First-principles data

Q: What does HSE06 give for At1 Br2 Na1 in #166?
A: The calculated Eg^dir is 1.78 eV, the calculated band gap in the presence of spin-orbit coupling is 1.32 eV and the calculated minimum direct band gap with spin-orbit coupling is 1.40 eV.

Task: estimate the HSE06 result for Mn7F18 in P-1.
Answer: size of the largest magnetic moment inside any manganese atomic sphere 4.16 Bohr magnetons

Q: What does r²SCAN give for B2 Hf2 Mo1 in #71?
A: The DOS(EF) is 0.40 per eV per atom.

Q: What does r²SCAN give for Ca2 Ir3 O8 in #12?
A: The elastic constant C11 is 174 GPa, the elastic constant C12 is 83.6 GPa, the elastic constant C13 is 99.8 GPa, the elastic constant C22 is 280 GPa, the elastic constant C23 is 115 GPa and the elastic constant C33 is 217 GPa.

Q: What does r2SCAN+rVV10 give for SrAgBiCl6 in P-31c?
A: The electric field gradient (EFG) Vzz at bismuth nuclei is 4.90 ×10²¹ V/m², the asymmetry parameter of the electric field gradient at Bi is 0.00, the Bi quadrupolar coupling constant CQ (absolute value) is 50.0 MHz, the highest nuclear quadrupole resonance frequency of bismuth is 8.34 MHz, the electric field gradient (EFG) Vzz at chlorine nuclei is 10.0 ×10²¹ V/m² and the asymmetry parameter of the electric field gradient at Cl is 0.66.

Q: What does r²SCAN give for hP16-WB3 in P63/mmc?
A: The DOS(EF) is 0.062 per eV per atom.

Q: What does r²SCAN give for CuFeS2 in P-4m2 (on the lattice of CuAlS2)?
A: The total magnetic moment per atom is 1.11 μ_B/atom.

Q: What does r2SCAN+rVV10 give for GeSi2As3 in C2/m?
A: The effective mass of electrons in the layer plane is 0.31 m0, the me* (DOS) is 0.66 m0, the Nc at room temperature is 1.3e+19 cm⁻³, the energy distance from the lowest conduction band to the next is 0.11 eV, the hole effective mass mh* is 0.63 m0 and the hole mass mh along the layers is 0.90 m0.

Task: estimate the r²SCAN result for Cu1 O4 W1 in #14.
Answer: elastic constant C11 321 GPa, elastic constant C12 179 GPa, elastic constant C13 101 GPa, elastic constant C22 295 GPa, elastic constant C23 139 GPa and elastic constant C33 293 GPa

Task: estimate the r²SCAN result for L10 FePt in P4/mmm.
Answer: logarithmic volume derivative of the magnetic moment 0.36 and bulk modulus B 219 GPa
Measurements on FePt (L1_0 tetragonal, P4/mmm) find a bulk modulus of 231 GPa (300 K, high-pressure synchrotron powder XRD).

Task: estimate the r²SCAN result for Ba3 O9 Ru2 Zr1 in #194.
Answer: unscreened free-carrier plasma energy ħω_p 0.97 eV, smallest principal Drude plasma energy ħω_p 0.60 eV, ħω of the lowest plasmon 2.38 eV, width of the transparent window on the high-energy side of the plasmon 0.00 eV, fraction of incident sunlight absorbed by an opaque specimen 79 % and VLT (10 nm film) 82 %

Q: What does r2SCAN + spin-orbit coupling give for K1 P2 S6 Sb1 in #4?
A: The hole-band spin splitting is 0.00 meV, the valence-band spin-splitting strength αv is 0.06 eV Å and the CB spin splitting is 93 meV.

Q: What does r²SCAN give for Li4 N6 Sn2 Sr3 in #12?
A: The minimum Li–N interatomic distance is 1.95 Å, the minimum Sn–N interatomic distance is 2.03 Å and the minimum Sr–N interatomic distance is 2.63 Å.

Task: estimate the r2SCAN+rVV10 result for NiAl(110) on Pt2Si(100) (ThH2 structure).
Answer: film–substrate separation 2.00 Å

Q: What does r2SCAN+rVV10 give for Ce1 Cl6 Sn1 in #163?
A: The mean atoms-in-molecules (AIM) basin volume for Ce is 17.9 Å³, the mean atoms-in-molecules (AIM) basin volume for Sn is 20.6 Å³ and the mean atoms-in-molecules (AIM) basin volume for Cl is 32.1 Å³.

Q: What does r²SCAN give for WNi15Al4 in P4/mmm?
A: The DOS at EF with SOC is 0.44 per eV per atom and the atomisation energy per atom including spin-orbit effects is 4.88 eV per atom.